DFT results

HSE gives LaAu(CO3)2 (space group C2/c) a computed energy band gap of 5.20 eV.

r²SCAN gives Nb40BC28 (space group C2) (no spin) a computed energy band gap of 0.00 eV.

HSE gives CuAl4GaO8 (space group R3m) a computed energy band gap of 2.29 eV.

HSE gives Au2SnSb (space group P4/mmm) (+1.6% uniaxial strain along [110]) a computed energy band gap of 0.00 eV.

HSE predicts that MgCd7SSe7 (space group P3m1) (-1% biaxial strain in the (0001) plane) has a computed energy band gap of 1.66 eV.

GGA-PBEsol predicts that SrLa5In6 (space group Immm) has a computed energy band gap of 0.00 eV.

r2SCAN+rVV10 gives K2CaYbP2 (space group P-4m2) a computed energy band gap of 0.31 eV.

r²SCAN predicts that NiTaO4 (space group I41md) has a computed energy band gap of 0.83 eV.

HSE gives C5H6O4 (space group P-1) a computed energy band gap of 5.12 eV.

HSE predicts that a random alloy of ZnO0.923S0.077 (space group F-43m) has a computed energy band gap of 2.00 eV.

HSE predicts that KEuBeF6 (space group P21/m) has a computed energy band gap of 5.41 eV.

HSE predicts that pyrite-type SnO2 (space group Pa-3) has a computed energy band gap of 2.57 eV. In the lab, SnO2 (rutile, P42/mnm) shows a band gap of 3.7 eV (0 K).

r2SCAN+rVV10 gives Na4ZnP2 (space group R-3m) a computed energy band gap of 1.34 eV.

LAK predicts that HfZr2S2Se4 (space group P3m1) has a computed energy band gap of 0.76 eV.

HSEsol gives TaNbCo6Al4 (space group I4/mmm) ((001) biaxial strain, ε_∥ = -2.25%, ε_⊥ = 0) a computed energy band gap of 0.00 eV.

r²SCAN gives VCoRuSi (space group F-43m) a computed energy band gap of 0.00 eV.

OFR2 predicts that NiCuAg3 (space group Cm) has a computed energy band gap of 0.00 eV.

HSEsol gives the (100) surface of YbRu2Si2 (space group I4/mmm) (6.2 Å film) a computed energy band gap of 0.00 eV.

SCAN+rVV10 gives double perovskite Ba2YSbO6 a computed energy band gap of 4.71 eV.

GW (G₀W₀@HSE06) predicts that ZnInAsS (space group R3m) has a computed energy band gap of 1.35 eV.

HSE predicts that chalcopyrite AgInS2 (space group I-42d) has a computed energy band gap of 1.53 eV. In experiments on AgInS2 (I-42d), the band gap is 1.9 eV (chalcopyrite, direct, at unspecified low temperature, electroreflectance).

GW (G₀W₀@r2SCAN) predicts that SnGeS3 (space group P21/c) has a computed energy band gap of 2.54 eV. Measurements on it find a band gap of 2.23 eV.

HSE gives Ba2TbInSe5 (space group Cmc21) (remark: 4f levels left out) a computed energy band gap of 2.02 eV.

r2SCAN+rVV10 predicts that C4H6S4 (space group P21/c) has a computed energy band gap of 1.06 eV.